DFT (LDA) run on CaO in P63/mmc, No. 194 finished: volume = 13 Å³ per atom [observed: CaO (Fm-3m): volume = 13.97 Å³/atom (293 K, diffraction)]
r2SCAN+U run on InTi2RuO5 in Pmma, No. 51 finished: calculated density = 5.41 g cm⁻³, energy relative to the most stable decomposition products = 109 meV per atom, D(EF) = 0.18 per eV per atom
DFT-PBEsol run on YAuSSe in Cmm2, No. 35 finished: Debye temperature from elastic constants = 234.1 K
GLLB-SC run on HgTl2PbBr4 in C2/m, No. 12 finished: direction-averaged hole mass mh (harmonic mean) = 0.597 m_e
r2SCAN+rVV10 run on Lu5Bi3S12 in P21/m, No. 11 finished: electron Fröhlich coupling constant α = 1.90, large electron polaron binding energy = 59.0 meV, Fröhlich coupling constant for holes = 2.28, large hole polaron binding energy = 71.9 meV, static dielectric constant used in the polaron calculation = 21.8
DFT-r2SCAN run on MgZr2TaN4 in P2/m, No. 10 finished: EFG Vzz (Mg) = 0.14 ×10²¹ V/m², quadrupole asymmetry parameter for magnesium = 0.90, absolute value of eQV_zz/h at the magnesium nucleus = 0.683 MHz, highest-frequency Mg NQR line = 0.184 MHz, EFG Vzz (Ta) = -6.95 ×10²¹ V/m², quadrupole asymmetry parameter for tantalum = 0.07
DFT-r2SCAN run on MnIr3 in Pm-3m, No. 221 finished: volume dependence of the magnetic moment, ∂ln m/∂ln V = 1.13, bulk modulus under hydrostatic loading = 285 GPa
r2SCAN+rVV10 run on Fm-3m Ag(111) on Pnma LaBO3(101), fit 3 finished: shortest film–substrate distance = 2.42 Å, interfacial dipole energy = 1.06 eV
SevenNet-0 (machine-learned potential) run on Zr2Mo2CN in P2/m, No. 10 finished: volume = 14 Å³ per atom
DFT-r2SCAN run on LaAg2Zn4 in I4/mmm, No. 139 finished: imaginary part of the dielectric constant due to interband transitions at 0.5 eV = 33, imaginary part of the dielectric constant due to interband transitions at 0.75 eV = 36, imaginary part of the dielectric constant due to interband transitions at 1 eV = 23, imaginary part of the dielectric constant due to interband transitions at 1.25 eV = 40, imaginary part of the dielectric constant due to interband transitions at 1.5 eV = 36, imaginary part of the dielectric constant due to interband transitions at 2 eV = 28
r2SCAN+rVV10 run on InN0.022Sb0.978 in F-43m, No. 216, substitutionally disordered alloy finished: mean nearest-neighbor In–Sb bond distance = 2.82 Å, mean nearest-neighbor In–N bond distance = 2.25 Å
DFT-r2SCAN run on CuInTiSe3 in Cmcm, No. 63 finished: bulk/shear modulus ratio = 1.69, longitudinal sound velocity = 3.42 km/s, vt = 1.97 km/s, Debye sound velocity vD = 2.18 km/s, Debye temperature TD = 233 K, κL,min = 0.53 W/m-K
DFT-r2SCAN run on NaLi2NpCl6 in R3 finished: ΔEf = -2.2 eV/atom
DFT-r2SCAN run on Ga4Sn in I4/mmm, No. 139 finished: width of the hyperbolic frequency range = 0.00 eV, mean interband ε″ (800–2500 nm) = 96
r2SCAN+rVV10 run on amorphous Si36.8Al2.5B2.1O15.3N43.4 (remark: a learned potential made the glass) finished: mass density (ρ) = 2.905 g cm⁻³, Young's modulus = 209.050 GPa, average cation coordination = 3.992, average distance between bonded atoms = 1.716 Å, formation energy E_f = -1.504 eV/atom
r2SCAN+rVV10 run on V2MnBr6 in C2/m, No. 12, atomically thin sheet, 2-layer-thick film (remark: not the ground state) finished: cleavage energy Ecl = 0.2 J/m^2